First-principles data

At the r2SCAN meta-GGA level, Li₄Cu₂NiO₅ (No. 12) shows a heat of formation of -1.42 eV/atom. According to r2SCAN+D4, CBr3F (Pnma) has a computed band gap Eg of 3.62 eV. At the r2SCAN+rVV10 level, NiPtO₄ (No. 13) shows a net magnetic moment μ of 0.00 Bohr magnetons per atom. At the r2SCAN+rVV10 level, KHoS₂ (No. 166) shows a cell volume per atom of 25.1 Å³/atom. In the lab, it shows a volume of 25.39 Å³/atom (303 K, diffraction).